Crystal, Space group, System, Theory, Remark, Result, experiment
CaC2O4·3H2O, P-1, -, r2SCAN+rVV10 shifted to the HSE06 gap, -, long-wavelength limit of the optical refractive index n∞ 1.54; high-frequency relative permittivity 2.38; refractive index at a wavelength of 589 nm 1.56; Δn(λ → ∞) 0.073; 589 nm birefringence 0.078; constringence 58, -
cubic barium zirconate, -, "[110], [001] shear strain component = +1.5%", r2SCAN+D3(BJ)-ATM, -, "calculated direct gap Eg,dir 3.886 eV", "unstrained BaZrO3 (cubic perovskite, Pm-3m): smallest direct gap = 5.3 eV (Gamma-Gamma)"
Sc5MgIn3, P63/mcm, -, r2SCAN meta-GGA, -, cell volume per atom 23 Å^3/atom, -
ScTi6Ge4, R-3m, -, r2SCAN meta-GGA, -, size of the Ti NMR quadrupolar coupling CQ 22.6 MHz; highest NQR transition frequency for Ti 4.77 MHz, -
B3 Co1 Mo1, Cmcm, -, r2SCAN meta-GGA, -, stiffness coefficient c11 527 GPa; stiffness coefficient c12 204 GPa; stiffness coefficient c13 192 GPa; stiffness coefficient c22 619 GPa; stiffness coefficient c23 181 GPa; stiffness coefficient c33 592 GPa, -
Fm-3m TaN(100) on P63mc MgTe(10-10), -, -, r2SCAN+rVV10, -, minimum distance across the interface d_min 2.14 angstrom; interface dipole (ID) -1.34 eV, -
zinc germanium nitride, I-42d, mobile holes (h⁺), HSE06 with spin–orbit coupling, -, "S (900 K, doping 1e+18 cm⁻³) 773 μV K⁻¹; S (900 K, doping 1e+19 cm⁻³) 575 μV K⁻¹; S (900 K, doping 1e+20 cm⁻³) 380 μV K⁻¹; S (900 K, doping 1e+21 cm⁻³) 201 μV K⁻¹", -
La2YScS6, P21/c, at 600 K, r2SCAN meta-GGA, -, intragrain lattice thermal conductivity along a for a grain size of 100 nm 0.77 W/mK; lattice thermal conductivity along the b axis within a single 100 nm grain 0.91 W/mK; lattice contribution to the thermal conductivity along c within one grain of size 100 nm 0.82 W/mK, -
Cs2NiFe(CN)6, Fm-3m, -, r2SCAN and HSE06, -, largest ωLO among the polar modes 2149 1/cm, -
Ag1 F6 Rh1, Fm-3m, -, r2SCAN meta-GGA, -, density 3.68 g/cm^3, -
Cu1 Ga2 Mg8, C2/m, -, r2SCAN meta-GGA, -, "plasma energy ħω_p 5.30 eV; √⟨v_F²⟩ 8.21 ×10⁵ m/s; ρ0λ product 15.0 ×10⁻¹⁶ Ω m²; ωp,min 5.03 eV; maximum plasma frequency 5.61 eV; ρλ along the most favorable axis 13.8 ×10⁻¹⁶ Ω m²", -
ordered LaSn2.5Ge0.5, I4mm, -, r2SCAN meta-GGA, -, "ħω_p (intraband, unscreened) 3.68 eV; unscreened plasma energy (minimum over polarisation directions) 3.06 eV; lowest plasmon energy 13.60 eV; plasmonic quality factor −ε1/ε2 at 633 nm 0.46; opaque-surface solar absorptance α_sol 28 %; T_lum (film thickness 10 nm) 18 %", -
Al1 Pt1 Zr4, I422, -, r2SCAN meta-GGA, -, bulk elastic modulus 125 GPa, -
Ca2Ir3Pb, R-3m, -, r2SCAN meta-GGA, -, formation energy -0.3 eV per atom, -
GST124, R3m, CB electrons, r2SCAN with spin–orbit coupling, "The undoped crystal's own electrons and holes change the coefficient by 10 μV/K or more up to 10¹⁹ per cm³ at 300 K, up to 10²⁰ at 600 K and up to 10²⁰ at 900 K, and the second set's often at heavier doping and lower temperature too. Those values, of which some even have their sign reversed, hang on the overlap, and on giving electrons and holes the same relaxation time. r2SCAN can close a real gap. HSE06 gives these bands no gap", "S (300 K, doping 1e+18 cm⁻³) 41 μV K⁻¹; S (300 K, doping 1e+19 cm⁻³) -2 μV K⁻¹; S (300 K, doping 1e+20 cm⁻³) -48 μV K⁻¹; S (300 K, doping 1e+21 cm⁻³) -56 μV K⁻¹", -
TiO2-terminated SrTiO3(001) (cubic perovskite type)/Pt(001) interface, -, -, r2SCAN+rVV10, this method failed a lab check: a work of adhesion's change between two substrates, interfacial work of separation 1.53 J/m^2; adhesion work (no more than twice the surface energy of the metal) 1.53 J/m^2; Young contact angle θY 113 degrees, -
Cu1 Ga2 Ir2 Mg1 Ti2, P-4m2, -, r2SCAN meta-GGA, -, density of states at the Fermi energy including spin-orbit interaction 0.57 per eV per atom, -
Rb3Ti8O17, Cm, -, r2SCAN meta-GGA, -, total magnetic moment per atom 0.0 μ_B/atom, -
Ba2Ni2Ge, R-3m, -, HSE06 hybrid DFT, -, calculated energy gap 0.0 eV, -
2H-copper scandium oxide, P63/mmc, -, TASK, -, calculated energy gap 3.0 eV, CuScO2 (phase not stated): optical gap = 3.3 eV
Ir2 Rh1 Y3 Zn3, P-62m, -, r2SCAN meta-GGA, -, electron occupation of the 4d subshell per yttrium atom 2.2; occupied Y 4d band centre relative to EF -2.83 eV; electron occupation of the 4d subshell per rhodium atom 8.8; occupied Rh 4d band centre relative to EF -2.30 eV; electron occupation of the 5d subshell per iridium atom 8.3; occupied Ir 5d band centre relative to EF -2.51 eV, -
La2Rh3IrGa4, P-4m2, -, r2SCAN meta-GGA, -, dNN(Rh–Ga) 2.46 angstrom; dNN(Ir–Ga) 2.47 angstrom; dNN(La–Rh) 3.31 angstrom, -
Al3 Si6 Y5 Zr1, Cmmm, -, r2SCAN meta-GGA, -, formation energy -0.7 eV per atom, -
Ba3SrSn2, Ibam, holes, HSE06 with spin–orbit coupling, -, maximum S²σ/τ at room temperature 4.1 ×10¹⁰ W/(m K² s); maximum S²σ/τ at 600 K 13 ×10¹⁰ W/(m K² s); maximum S²σ/τ at 900 K 21 ×10¹⁰ W/(m K² s), -
Na2ZnO2, P21/c, -, r2SCAN meta-GGA, -, dNN(Zn–O) 1.91 angstrom; dNN(Na–O) 2.29 angstrom, -
C30H30O6S2, C2, -, r2SCAN+rVV10, -, cell volume per atom 9 Å^3/atom, -
Mn impurity in Cu at T = 900 K, -, -, r2SCAN meta-GGA, -, Gibbs energy of GB segregation -0.244 eV; segregation energy at the most favourable site -0.346 eV; solute relaxation volume 3.48 Å3, -
GeS on SnS, -, -, r2SCAN+rVV10 with HSE06 band edges, this method failed a lab check: barrier for holes, valence-band edge of SnS above that of GeS 0.351 eV, -
B1 Sb3 Zr5, P63/mcm, -, DFT (PBEsol), -, total magnetic moment per atom 0.0 μ_B/atom, -
cubic cesium silver indium chloride, -, -, r2SCAN+rVV10, -, cell volume per atom 28 Å^3/atom, "volume = 28.68 Å³/atom (213 K, diffraction)"
Lu1 P1 Pt1, P-6m2, -, MS0, -, cell volume per atom 18 Å^3/atom, -
Li4Pu3AsS8, R-3m, -, r2SCAN meta-GGA, -, Pu local moment 4.70 μB; As local moment 0.04 μB, -